Calculated properties

Calculations on L10 TiGa with DFT-PBEsol yield a bulk modulus of 130 GPa.
Calculations on BaSrNb2O6 (P4/mmm) with SevenNet-0 (machine-learned potential) yield a bulk modulus of 170 GPa.
Calculations on Na3AlP2 (Ibam) with DFT-r2SCAN yield a bulk modulus of 30 GPa.
With PBE+D3(BJ), we obtain for In4Te2SeS (Cm) a bulk modulus of 25 GPa.
With DFT-r2SCAN, we obtain for VCrReMn (P4/nmm) a bulk modulus of 165 GPa.
Calculations on In3AlTe6 (Pm) with DFT-r2SCAN yield a bulk modulus of 15 GPa.
With DFT-PBEsol, we obtain for HgTe (F-43m) a bulk modulus of 42 GPa. In experiments on HgTe (F-43m), the bulk modulus is 47.59 GPa.
Calculations on BaNd2NiO5 (Immm) with r2SCAN+rVV10 yield a bulk modulus of 137 GPa.
With DFT-r2SCAN, we obtain for TlBa2BiO6 (Fm-3m) a bulk modulus of 120 GPa.
Calculations on CaZn3O4 (P-43m) with DFT-PBEsol yield a bulk modulus of 126 GPa.
Calculations on ZrPdZn2 (Cmcm) with DFT-r2SCAN yield a bulk modulus of 131 GPa.
With DFT-PBEsol, we obtain for iron pyrite (FeS2) a bulk modulus of 183 GPa. Experimentally, it has a bulk modulus of 148 GPa (pyrite, 298 K, Drickamer press XRD compression).
With DFT-PBE, we obtain for Ni3O5 (C2/c) a bulk modulus of 188 GPa.
Calculations on B2 RbI with PET-OMAD-S (machine-learned potential) yield a bulk modulus of 13 GPa. In experiments on RbI (Pm-3m), the bulk modulus is 10.1 GPa (CsCl structure, high-pressure phase, equation-of-state fit extrapolated to zero pressure, high-pressure X-ray diffraction).
With DFT-PBEsol, we obtain for LaPd2Pb (P4/mmm) a bulk modulus of 94 GPa.
Calculations on GdBiSc2O6 (P21/m) with DFT-r2SCAN yield a bulk modulus of 169 GPa.
Calculations on Ti6SnBSb (P-6) (no spin) with DFT-r2SCAN yield a bulk modulus of 130 GPa.
With r2SCAN+rVV10, we obtain for BaSrAuN (Cmcm) a bulk modulus of 49 GPa.
With DFT-PBEsol, we obtain for antifluorite Li2S a bulk modulus of 42 GPa. Experiment gives it a bulk modulus of 52 GPa.
Calculations on fcc Pt with DFT-PBEsol yield a bulk modulus of 291 GPa. Experimentally, it has a bulk modulus of 278.3 GPa (fcc).
With DFT-PBEsol, we obtain for SrCd3O4 (Pm-3m) a bulk modulus of 126 GPa.
With PET-OMAD-S (machine-learned potential), we obtain for NaCl-type YS a bulk modulus of 96 GPa. In experiments on YS (Fm-3m), the bulk modulus is 93 GPa (powder, high-pressure energy-dispersive XRD).
With DFT-PBEsol, we obtain for Cs2GeCl6 (Fm-3m) a bulk modulus of 12 GPa.
With PET-OMAD-S (machine-learned potential), we obtain for matlockite-type BaFCl (P4/nmm) (under 1.5 GPa) a bulk modulus of 53 GPa. In experiments on BaFCl (P4/nmm) at ambient pressure, the bulk modulus is 62 GPa.
Calculations on hcp Na with DFT (LDA) yield a bulk modulus of 9 GPa. In experiments on Na (bcc, Im-3m), the bulk modulus is 6.8 GPa (298 K).
Calculations on hcp Cd (P63/mmc) with DFT-PBEsol yield a bulk modulus of 55 GPa. When Cd (P63/mmc) is measured, the bulk modulus is 47.1 GPa.
Calculations on CaAl2C2 (P-3m1) with SevenNet-l3i5 (machine-learned potential) yield a bulk modulus of 119 GPa.
With DFT-PBE, we obtain for Sc2NiB6 (Cmmm) a bulk modulus of 198 GPa.
With PET-OMAD-S (machine-learned potential), we obtain for CsCl-type RuSi a bulk modulus of 250 GPa.
With DFT-r2SCAN, we obtain for Ti2VC3 (P-3m1) a bulk modulus of 283 GPa.
Calculations on Sc3InC (Pm-3m) (with the lattice vectors of Ti3InC) with rev-vdW-DF2 yield a bulk modulus of 213 GPa.
Calculations on NbTaSi2 (P4/mmm) (with the lattice vectors of HfTaSi2) with DFT-r2SCAN yield a bulk modulus of 130 GPa.